Calculated properties

uranium trisilicide in Pm3̄m / PBEsol with the coupling to phonons / Sommerfeld coefficient: 8.17 mJ/(mol K²) [observed: Sommerfeld coefficient 14 mJ/(mol K²)]
Hf₃Ge₂ in P4/mbm, element: Ge / a learned potential, harmonic, on a structure that the potential relaxed and DFT didn't / upper-to-lower edge frequency ratio of the lowest phonon band gap (machine-learning potential, 1 if no gap): 1.24 / vibrational zero-point energy calculated with a machine learning force field: 28.0 meV atom⁻¹ / harmonic lattice entropy at 298 K from ML force field phonons: 177.0 J/(mol K) / MLIP-predicted mean germanium phonon frequency: 195 1/cm / √⟨u²⟩ per Cartesian direction for Ge at T = 298 K (machine-learned force field): 0.064 Å
Rb in Im-3m / GGA-PBEsol (remark: doubtful) / mean coefficient of linear thermal expansion at T = 300 K: 69.47 10⁻⁶/K / overall Grueneisen parameter (T = 300 K): 1.249 / constant-pressure heat capacity at 300 K: 27.52 J/(mol K) / third-law entropy at 298.15 K: 74.66 J/(mol K) [observed: linear thermal expansion coefficient 90 10⁻⁶/K (295 K), Grüneisen parameter 1.48 (293 K, from expansion), heat capacity 30.4 J/(mol K) (bcc, 298.15 K), standard entropy 76.78 J/(mol K) (298.15 K)]
PtTh₂Ge₂ in P3̄m1 / PET-MAD, quasi-harmonic to first order, at constant pressure (on a structure that the potential relaxed and DFT didn't) / constant-pressure heat capacity at 300 K from a machine-learning potential: 122.5 J/(mol K)
HfSiS in P4/nmm / GGA-PBEsol / mean coefficient of linear thermal expansion at T = 300 K: 7.755 10⁻⁶/K / overall Grueneisen parameter (T = 300 K): 1.526 / constant-pressure heat capacity at 300 K: 66.57 J/(mol K) / third-law entropy at 298.15 K: 74.58 J/(mol K)
B2 RuHf / GGA-PBEsol / mean coefficient of linear thermal expansion at T = 300 K: 6.215 10⁻⁶/K / overall Grueneisen parameter (T = 300 K): 1.669 / constant-pressure heat capacity at 300 K: 48.24 J/(mol K) / third-law entropy at 298.15 K: 67.80 J/(mol K)
rock-salt lithium bromide (LiBr) / GGA-PBEsol / mean coefficient of linear thermal expansion at T = 300 K: 43.39 10⁻⁶/K / overall Grueneisen parameter (T = 300 K): 1.913 / constant-pressure heat capacity at 300 K: 50.60 J/(mol K) / third-law entropy at 298.15 K: 71.86 J/(mol K) [observed: linear thermal expansion coefficient 50 10⁻⁶/K (NaCl type), Grüneisen parameter 1.88 (NaCl structure, 298 K, thermodynamic), heat capacity 49.8 J/(mol K) (298 K), standard entropy 74.1 J/(mol K) (cubic, 298 K)]
rock-salt zinc oxide (ZnO) / PET-OMAD-S (machine-learned potential) / mean coefficient of linear thermal expansion at T = 300 K: 17.94 10⁻⁶/K / overall Grueneisen parameter (T = 300 K): 2.581 / constant-pressure heat capacity at 300 K: 45.04 J/(mol K) / third-law entropy at 298.15 K: 48.50 J/(mol K) [observed: ZnO (Fm-3m): linear thermal expansion coefficient 15.9 10⁻⁶/K (nanostructure, 298 K, X-ray powder diffraction); ZnO (P63mc): Grüneisen parameter 0.66 (298 K); ZnO (wurtzite, P63mc): standard entropy 43.9 J/(mol K); ZnO (zincite, P63mc): heat capacity 40.25 J/(mol K) (298 K)]
Al₂InP₂As in I4̄m2 / GGA-PBEsol / lowest q = 0 optical phonon frequency ν_opt (minus sign if imaginary): 78.39 1/cm / average ε∞: 9.573 / mean coefficient of linear thermal expansion at T = 300 K: 3.773 10⁻⁶/K / overall Grueneisen parameter (T = 300 K): 0.534 / constant-pressure heat capacity at 300 K: 131.16 J/(mol K) / third-law entropy at 298.15 K: 162.24 J/(mol K)
double perovskite YBa₂SbO₆, element: Y / r²SCAN, harmonic, at constant volume / harmonic phonon specific heat Cph at 298 K using the r2SCAN functional: 204 J/(mol K)
calcium magnesium tungstate (Ca2MgWO6) in R3 / a learned potential, harmonic, on a structure that the potential relaxed and DFT didn't / upper-to-lower edge frequency ratio of the lowest phonon band gap (machine-learning potential, 1 if no gap): 1.08 / vibrational zero-point energy calculated with a machine learning force field: 66.1 meV atom⁻¹ / harmonic lattice entropy at 298 K from ML force field phonons: 205 J/(mol K)
Al₂InP₂N in P3m1 / PET-OMAD-S (machine-learned potential) / third-law entropy at 298.15 K: 134.52 J/(mol K)
zinc-blende boron phosphide (BP), under an applied pressure of 5 GPa / PET-OMAD-S (machine-learned potential) / mean coefficient of linear thermal expansion at T = 300 K: 2.486 10⁻⁶/K / overall Grueneisen parameter (T = 300 K): 0.611 / constant-pressure heat capacity at 300 K: 29.50 J/(mol K) / third-law entropy at 298.15 K: 20.98 J/(mol K) [observed: BP (F-43m) at ambient pressure: linear thermal expansion coefficient 3.6 10⁻⁶/K (300 K); BP (cubic, F-43m) at ambient pressure: standard entropy 6.4 cal/(mol K) (298 K); BP (zincblende, F-43m) at ambient pressure: heat capacity 30.25 J/(mol K) (298.15 K)]
LiKTe in P4/nmm / r²SCAN, harmonic, at constant volume / harmonic phonon specific heat Cph at 298 K using the r2SCAN functional: 70.5 J/(mol K)
CoPbTe₂O₆ in P2₁ / PET-OMat, harmonic, on a structure that the potential relaxed and DFT didn't / upper-to-lower edge frequency ratio of the lowest phonon band gap (machine-learning potential, 1 if no gap): 1.05 / vibrational zero-point energy calculated with a machine learning force field: 51.5 meV atom⁻¹ / harmonic lattice entropy at 298 K from ML force field phonons: 285 J/(mol K)
AlHo₂Li in Fm3̄m / PET-OMat, quasi-harmonic to first order, at constant pressure (on a structure that the potential relaxed and DFT didn't) / constant-pressure heat capacity at 300 K from a machine-learning potential: 94.4 J/(mol K)
L12 Zn₃Nb / PET-OMAD-S (machine-learned potential) / lowest q = 0 optical phonon frequency ν_opt (minus sign if imaginary): 134.5 1/cm / mean coefficient of linear thermal expansion at T = 300 K: 14.00 10⁻⁶/K / overall Grueneisen parameter (T = 300 K): 2.087 / constant-pressure heat capacity at 300 K: 97.08 J/(mol K) / third-law entropy at 298.15 K: 133.64 J/(mol K)
AlCuAg in F4̄3m / GGA-PBEsol / lowest q = 0 optical phonon frequency ν_opt (minus sign if imaginary): 173.8 1/cm / mean coefficient of linear thermal expansion at T = 300 K: 14.48 10⁻⁶/K / overall Grueneisen parameter (T = 300 K): 1.819 / constant-pressure heat capacity at 300 K: 73.14 J/(mol K) / third-law entropy at 298.15 K: 109.17 J/(mol K)
Cd₅NiLu in Cmcm / r²SCAN, quasi-harmonic to first order, at constant pressure, with the electrons' part, if any / r2SCAN-calculated heat capacity Cp at 300 K: 179.2 J/(mol K)
PdKRbP₂ in Cmcm, element: Rb / r²SCAN, harmonic, at constant volume / harmonic phonon specific heat Cph at 298 K using the r2SCAN functional: 116.5 J/(mol K)
cubic BAs in F-43m, at 9 GPa / GGA-PBEsol / mean coefficient of linear thermal expansion at T = 300 K: 2.861 10⁻⁶/K / overall Grueneisen parameter (T = 300 K): 0.717 / constant-pressure heat capacity at 300 K: 33.00 J/(mol K) / third-law entropy at 298.15 K: 30.22 J/(mol K) [observed: BAs (F-43m) at ambient pressure: Grüneisen parameter 0.82 (295 K, from measured expansion), standard entropy 31.5 J/(mol K) (298 K); BAs (cubic, F-43m) at ambient pressure: linear thermal expansion coefficient 3.85 10⁻⁶/K (X-ray diffraction); BAs (zincblende, F-43m) at ambient pressure: heat capacity 31.4 J/(mol K) (300 K)]
AgCaSb in P6₃mc / r²SCAN, harmonic, at constant volume / harmonic phonon specific heat Cph at 298 K using the r2SCAN functional: 72.6 J/(mol K)
Zr₃Hf₃N in R3 / PBEsol, quasi-harmonic to first order, at constant pressure / Cp at 300 K (PBEsol): 164.5 J/(mol K)
zinc-blende ZnS in F-43m / GGA-PBEsol / mean coefficient of linear thermal expansion at T = 300 K: 6.378 10⁻⁶/K / overall Grueneisen parameter (T = 300 K): 0.777 / constant-pressure heat capacity at 300 K: 45.18 J/(mol K) / third-law entropy at 298.15 K: 58.78 J/(mol K) [observed: linear thermal expansion coefficient 6.36 10⁻⁶/K (zincblende, 300 K), Grüneisen parameter -0.14 (zincblende, low-temperature limit, from thermal expansion), heat capacity 46.12 J/(mol K) (sphalerite), standard entropy 57.7 J/(mol K) (sphalerite, 298.15 K)]
AgLi₂Cl₃ in P3̄m1 / PBEsol, quasi-harmonic to first order, at constant pressure, with the electrons' part, if any / Cp at 300 K (PBEsol): 153.0 J/(mol K)
Tc4Al11 in P-1 / PET-MAD, by thermodynamic integration / melting temperature Tm calculated with a foundation potential: 2028 K / heat of fusion by a universal potential: 430 kJ/mol / volume change on melting (universal potential): 6.4 %
V₂HfB₆ in R3̄m / PET-OMAD-S (machine-learned potential) / mean coefficient of linear thermal expansion at T = 300 K: 6.334 10⁻⁶/K / overall Grueneisen parameter (T = 300 K): 1.510 / constant-pressure heat capacity at 300 K: 140.94 J/(mol K) / third-law entropy at 298.15 K: 106.92 J/(mol K)
ThCr2Si2-type LaCo2Si2 in I4/mmm / PET-OMAD-S (machine-learned potential) / lowest q = 0 optical phonon frequency ν_opt (minus sign if imaginary): 146.2 1/cm / mean coefficient of linear thermal expansion at T = 300 K: 13.78 10⁻⁶/K / overall Grueneisen parameter (T = 300 K): 2.147 / constant-pressure heat capacity at 300 K: 112.70 J/(mol K) / third-law entropy at 298.15 K: 128.50 J/(mol K)
zircon-type LuVO4 in I41/amd / PET-OMAD-S (machine-learned potential) / mean coefficient of linear thermal expansion at T = 300 K: 0.703 10⁻⁶/K / overall Grueneisen parameter (T = 300 K): 0.091 / constant-pressure heat capacity at 300 K: 115.32 J/(mol K) / third-law entropy at 298.15 K: 134.82 J/(mol K) [observed: linear thermal expansion coefficient 6.34 10⁻⁶/K (zircon, 298 to 1273 K, average over axes, high-temperature XRD)]
SrPd3Be2 in P6/mmm, at: L / r²SCAN, harmonic, at constant volume / harmonic phonon specific heat Cph at 298 K using the r2SCAN functional: 133.8 J/(mol K)
PdOsAs₄ in Fdd2 / PET-MAD, harmonic (on a structure that the potential relaxed and DFT didn't) / upper-to-lower edge frequency ratio of the lowest phonon band gap (machine-learning potential, 1 if no gap): 1.05 / vibrational zero-point energy calculated with a machine learning force field: 34.7 meV atom⁻¹ / harmonic lattice entropy at 298 K from ML force field phonons: 180.6 J/(mol K) / harmonic phonon heat capacity at 298 K calculated with a machine-learned potential: 139.2 J/(mol K)
potassium antimonide (K3Sb) in P6₃/mmc / PET-OMAD-S (machine-learned potential) / lowest q = 0 optical phonon frequency ν_opt (minus sign if imaginary): 35.28 1/cm / mean coefficient of linear thermal expansion at T = 300 K: 42.87 10⁻⁶/K / α⊥c(300 K): 36.45 10⁻⁶/K / linear thermal expansion coefficient parallel to the c axis at 300 K: 55.69 10⁻⁶/K / overall Grueneisen parameter (T = 300 K): 1.607 / constant-pressure heat capacity at 300 K: 104.40 J/(mol K)